formula, source, unit cell volume
"Mg2Yb (MgZn2 type, P63/mmc, 12 atoms per cell)", experimental, "338.3 Å³, or 28.19 Å³ per atom"
"CrSe (P63/mmc, 4 atoms per cell, diffraction)", experimental, "70.74 Å³, or 17.69 Å³ per atom"
"Ba4Nd2Cu2O9 (P-4n2, 34 atoms per cell, diffraction)", experimental, "564.5 Å³, or 16.60 Å³ per atom"
"GaS (2H hexagonal (beta), P63/mmc, 8 atoms per cell, X-ray diffraction)", experimental, "172.8 Å³, or 21.59 Å³ per atom"
"Li4Sm3Ge4 (Immm, Z = 2, 200 K, diffraction)", experimental, "429.2 Å³, or 19.51 Å³ per atom"
"Ta (Im-3m, 2 atoms per cell)", experimental, "36.07 Å³, or 18.03 Å³ per atom"
"HoMn6Ge6 (P6/mmm, Z = 1)", experimental, "193.2 Å³, or 14.86 Å³ per atom"
"CrVTiAl (quaternary Heusler, F-43m, 16 atoms per cell)", experimental, "231 Å³, or 14.44 Å³ per atom"